First-principles data

## monoclinic SnBeAsP (space group #9)
r2SCAN results
average Bader charge of Be: 1.59 e
average Bader charge of Sn: 0.91 e
average Bader charge of As: -1.15 e
average Bader charge of P: -1.34 e

## triclinic CrTlH2Cl8 (space group #2)
r²SCAN+U+rVV10 results
principal component of the electric field gradient at the hydrogen site: 0.70 ×10²¹ V/m²
electric field gradient asymmetry η at the hydrogen nucleus: 0.25
unsigned quadrupole coupling constant (QCC) of H: 0.048 MHz
highest H NQR frequency: 0.039 MHz

## monoclinic Hg3Tl2Te4 (space group #15)
an optimally tuned hybrid (PBE-based, with a spin-orbit correction) results
min. direct gap minus Eg (optimally tuned hybrid DFT): 0.00 eV

## Cr2CdS4 thiospinel
OFR2 results
mean atomic volume: 19.0 Å3/atom
observed: volume = 19.05 Å³/atom (diffraction)

## rhombohedral Au3Na2CsSb2 (space group #166)
HSE06 results
calculated bandgap: 0.58 eV

## rhombohedral Cu3TeS3Cl (space group #160)
r2SCAN results
wavenumber of the most intense Raman band: 353 cm-1
area % of the strongest Raman peak: 49
scattering efficiency of the strongest Raman-active phonon: 29000 ×10⁻⁹ per cm per sr
spectrally integrated Raman efficiency (all bands): 60000 ×10⁻⁹ per cm per sr
Tr(ε∞)/3: 8.84

## orthorhombic Cr2BiGeO8 (space group #65)
r²SCAN+U results
average Bader charge of Bi: 2.67 e
average Bader charge of Cr: 2.01 e
average Bader charge of Ge: 2.56 e
average Bader charge of O: -1.16 e

## In2AlN2P (space group P3m1)
PBEsol results
elastic stiffness coefficient c33: 212.6 GPa
elastic stiffness coefficient c44: 31.38 GPa
ν_VRH: 0.337
Vickers hardness HV from an empirical formula: 6.103 GPa
polycrystalline longitudinal sound velocity: 5.606 km/s
S-wave velocity of the polycrystalline material: 2.780 km/s